Computed values

Task: estimate the DFT-r2SCAN result for Zr5SbP2 [I4/mcm].
Answer: permittivity at 633 nm (ε1) -1.5 and permittivity at 633 nm (ε2) 18

Q: What does DFT-PBEsol give for AuSn [Cmmm]?
A: The energy of formation is -0.05 eV per atom.
As measured, AuSn (P63/mmc) has a formation enthalpy of -30.5 kJ/mol, or -0.158 eV per atom (at 273 K, by metal solution calorimetry).